When AgRh₃ (#65) is calculated with rev-vdW-DF2 (remark: doubtful: it includes the strain energy of another functional's geometry), the formation enthalpy is 0.26 eV/atom.
We ran r²SCAN on Co2Ni5Pd2 (C2/m) and found that its formation enthalpy is 0.03 eV/atom.
We ran r²SCAN on AlZn₂PdRh₂Zr₃ (#38) and found that its formation enthalpy is -0.75 eV/atom.
We ran r²SCAN on Pt₉Ti₂Hf (#123) and found that its formation enthalpy is -0.99 eV/atom.
We ran PBEsol on Ga₂SbAs (#8) and found that its formation enthalpy is -0.11 eV/atom.
When Ba2NiZnN (P4/mmm) is calculated with r²SCAN, the formation enthalpy is -0.34 eV/atom.
When wittichenite (Cu₃BiS₃) is calculated with r2SCAN-L, the formation enthalpy is -0.28 eV/atom. When Cu3BiS3 (P212121) is measured, the formation enthalpy is -210 kJ/mol (at 298 K, by electromotive force measurements).
We ran PET-OMat-S (machine-learned potential) on Ta3W (Immm) and found that its formation enthalpy is -0.06 eV/atom.
When C₁₀H₆ClNO₂ (#14) is calculated with r2SCAN+rVV10, the formation enthalpy is -0.08 eV/atom.
We ran r²SCAN on AlZnPtRh (#216) and found that its formation enthalpy is -0.86 eV/atom.
We ran optB86b-vdW on brucite Mg(OH)2 (P-3m1) and found that its formation enthalpy is -1.83 eV/atom. In the lab, it shows a formation enthalpy of -924.3 kJ/mol (at 298 K).
We ran r²SCAN on Ba2Ir2In (Immm) and found that its formation enthalpy is -0.33 eV/atom.